Computed values

In the lab, undoped GeO2 (hexagonal, quartz type, P3121) shows a band gap of 6.6 eV. Calculations on Rh substituting for Ge in α-quartz GeO2 in P3121 (16.7% Rh) with optB86b-vdW (remark: doubtful) yield a theoretical widest gap in the density of states around E$_F$ of 0.832 eV.

Calculations on SrCaPdSi$_3$ in #69 with DFT-r2SCAN yield a second-order elastic constant C$_{44}$ of 30.1 GPa, a second-order elastic constant C$_{55}$ of 55.1 GPa and a second-order elastic constant C$_{66}$ of 36.5 GPa.

Calculations on CdZnCo2F8 in Cmmm with r2SCAN+U yield a magnetic moment of 0.0 μ_B/atom.

With DFT-r2SCAN, we obtain for Pt$_7$Cu$_2$ in #162 a second-order elastic constant C$_{11}$ of 402 GPa, a second-order elastic constant C$_{12}$ of 189 GPa, a second-order elastic constant C$_{13}$ of 174 GPa, a second-order elastic constant C$_{33}$ of 364 GPa, a second-order elastic constant C$_{44}$ of 55.8 GPa and a second-order elastic constant C$_{15}$ of 17.3 GPa.

With DFT-r2SCAN, we obtain for As substituting for Ge at the NiGe(010)/Ge(001) interface (0.78×10¹⁴ cm⁻²) (remark: the reference site may not be converged; an idealized interface; this method failed its lab check) an energy of segregation from the germanium interior to the interface of -0.68 eV and a ΔE$_{seg}$ (NiGe bulk → interface) of -0.24 eV.

Calculations on MgSn(BO3)2 in R-3 with HSE06 with spin-orbit coupling where it matters, over all directions yield a conduction-band effective mass of 0.70 m0.

With DFT-r2SCAN, we obtain for K$_2$TlAl$_3$F$_{12}$ in #166 a main component V$_{zz}$ of the EFG tensor at Al of -3.08 ×10²¹ V/m², a (V$_{xx}$ − V$_{yy}$)/V$_{zz}$ at the Al site of 0.04, a magnitude of the Al quadrupole coupling constant of 10.9 MHz and a highest-frequency Al NQR line of 3.28 MHz.

With DFT-r2SCAN, we obtain for CaMg$_3$ in #225 an average volume per atom of 26 Å3/atom.

Calculations on Y$_3$CO$_2$ in #71 with DFT-r2SCAN yield a modulus of rigidity (G) of 105 GPa, an E of 255 GPa, a Poisson's ratio ν of 0.21, a calculated density of 5.84 g/cm3, a bulk modulus (K) of 148 GPa and a Ranganathan–Ostoja-Starzewski anisotropy index of 0.08.

With r2SCAN+rVV10, we obtain for C$_{10}$H$_{15}$AuClOP in #2 a mean net atomic charge of Au from Bader analysis of 0.04 e, a mean net atomic charge of H from Bader analysis of 0.08 e, a mean net atomic charge of C from Bader analysis of -0.14 e, a mean net atomic charge of P from Bader analysis of 2.24 e, a mean net atomic charge of O from Bader analysis of -1.42 e and a mean net atomic charge of Cl from Bader analysis of -0.58 e.

Measurements on BaZrO3 (Pm-3m) find a shear modulus of 97.2 GPa (polycrystal, 96% dense, 298 K), a Young's modulus of 243 GPa and a Poisson's ratio of 0.237 (polycrystal, 96% dense, 298 K). With DFT-HSE06, we obtain for cubic BZO in #221 a shear modulus of a randomly oriented polycrystal of 102 GPa, a Young's modulus (isotropic average) of 253 GPa, a Poisson coefficient ν in the isotropic approximation of 0.244, a single-crystal elastic constant C11 of 321 GPa, a single-crystal elastic constant C12 of 87.1 GPa and a single-crystal elastic constant C13 of 87.1 GPa.

With DFT-r2SCAN, we obtain for Zr2NiGe in P21/m an electron occupation of the 4d subshell per zirconium atom of 3.0, an occupied Zr 4d band centre relative to E$_F$ of -1.88 eV, an electron occupation of the 3d subshell per nickel atom of 8.7, an occupied Ni 3d band centre relative to E$_F$ of -2.31 eV, an electron occupation of the 4s subshell per germanium atom of 1.4 and an occupied Ge 4s band centre relative to E$_F$ of -9.02 eV.

Calculations on Ca$_2$GeN$_2$ in #64 with DFT-r2SCAN yield a second-order elastic constant C$_{11}$ of 154 GPa, a second-order elastic constant C$_{12}$ of 49.3 GPa, a second-order elastic constant C$_{13}$ of 45.5 GPa, a second-order elastic constant C$_{22}$ of 179 GPa, a second-order elastic constant C$_{23}$ of 44.6 GPa and a second-order elastic constant C$_{33}$ of 155 GPa.

Calculations on MoAl5 in P6322 with DFT-r2SCAN yield a high-energy cut-off of the phonon spectrum of 52 meV.

With r2SCAN+rVV10, we obtain for the (11-20) surface of HP-Bi2O3 in P31c a surface energy per unit area of 0.7 J/m2.

With r2SCAN+rVV10, we obtain for a-Al$_2$O$_3$-SiO$_2$-CaO (molar ratio 56.2:28.1:15.6) (remark: a learned potential made the glass) a mean Born charge of Al of 2.73 e, a mean Born charge of Ca of 2.39 e, a mean Born charge of O of -1.80 e and a mean Born charge of Si of 3.14 e.

With HSE06+SOC, we obtain for p-type conduction in SrCaZnAs$_2$ in #36 a peak thermoelectric power factor per relaxation time at 300 K for a thermopower magnitude of 100 μV/K or more of 4.0 ×10¹⁰ W/(m K² s).

Calculations on MgNiIn$_3$ in #11 with DFT-r2SCAN yield a wavelength of the dip in reflectivity of 510 nm and a reflectance R(λ$_{dip}$) of 64 %.

With r2SCAN with HSE06 band edges, we obtain for Zr$_{Sc}$ in BaPr$_2$Sc$_2$O$_7$ in #136 (at the chemical potential limit most favorable to the defect) (remark: further charges may be stable) a formation energy at the VBM for charge state +1 of -4.06 eV.

Calculations on the (22-3) surface of Cu5Sn2S7 in C2 with DFT-r2SCAN yield a non-dissociative H$_2$O adsorption energy with the r2SCAN functional of -1.14 eV.

Calculations on ordered Ga$_{0.5}$Al$_{0.5}$P in #115 (at a pressure of 6 GPa) with DFT-r2SCAN yield a lowest zone-center optical phonon frequency (negative if imaginary) of 116.2 cm^-1, a lattice thermal conductivity (κ$_{xx}$ + κ$_{yy}$ + κ$_{zz}$)/3 at 300 K of 64.12 W/(m K), a 300 K lattice thermal conductivity (LTC) transverse to the c axis of 68.24 W/(m K), a lattice thermal conductivity parallel to c (300 K) of 55.88 W/(m K) and an orientation-averaged phonon thermal conductivity at 300 K for isotopically pure material of 65.83 W/(m K).

With DFT-r2SCAN, we obtain for SrTb$_2$O$_4$ in #62 a valence-band separation E$_{v1}$ − E$_{v2}$ of 0.00 eV.

With r2SCAN+rVV10, we obtain for C6H8KN5O2 in C2/c a second-order elastic constant C$_{46}$ of 1.7 GPa.

With DFT-r2SCAN, we obtain for ordered Sr$_{0.75}$Ca$_{0.25}$FeO$_3$ in #38 an average volume per atom of 11 Å3/atom.

Calculations on a (100) slab of Al$_2$V$_4$O$_9$ in #15 (outermost layer Al$_2$O$_3$, subsurface O and, on the other side, outermost layer O, subsurface V$_2$O$_2$) with r2SCAN+U yield an average surface formation energy of 1.88 J/m2, an E$_{SS}$ − E$_V$ (filled surface states) of 0.46 eV and an azimuthally averaged mean surface stress (tensile > 0) of -0.8 N/m.

Calculations on KBaMoF$_6$ in #163 with r2SCAN+U yield an electron effective mass m$_n$* (density of states) of 0.61 m0, an effective conduction band density of states (300 K) of 1.2e+19 cm⁻³, an energy offset of the next same-spin conduction band of 0.17 eV, an opposite-spin CB edge relative to the overall CB minimum of 0.00 eV, a density of states effective mass of holes of 18 m0 and an effective density of states in the valence band at 300 K of 1.8e+21 cm⁻³.

Experiment gives CdI2 (P3m1) a volume of 35.48 Å³/atom (diffraction). With r2SCAN+rVV10, we obtain for cadmium(II) iodide (CdI$_2$) in #164 an average volume per atom of 36 Å3/atom.

Calculations on BaV(BO$_3$)$_2$ in #148 with DFT-HSE06 yield an electronic contribution to the dielectric constant of 3.81, a refraction index of 1.95, a birefringence of 0.243, a R (below E$_g$) of 0.104 and an α$_e$ of 13.6 Å³ per formula unit.

Calculations on N on Se's site in Cu2MgSiSe2S2 in Fmm2 with DD-RSH-CAM (remark: further charges may be stable) yield a (0/-1) acceptor level above the valence band of 1.20 eV and a (0/-1) acceptor level below the conduction band of 1.80 eV.

Calculations on C$_{18}$H$_{30}$Ag$_6$N$_4$O$_{18}$S$_2$ in #2 with DFT-HSE06 yield a theoretical energy band gap of 3.0 eV.

With DFT-r2SCAN, we obtain for AgPtRhO$_4$ in #74 (600 K) a grain-interior phonon thermal conductivity parallel to a at 100 nm grain size of 2.9 W/(m K), a grain-interior phonon thermal conductivity parallel to b at 100 nm grain size of 3.0 W/(m K) and a grain-interior phonon thermal conductivity parallel to c at 100 nm grain size of 2.5 W/(m K).

Calculations on MgPd$_3$Sn in #15 with DFT-r2SCAN yield a reflectivity at 450 nm of 41 %, a reflectivity at 550 nm of 53 %, a reflectivity at 633 nm of 64 % and a reflectivity at 650 nm of 65 %.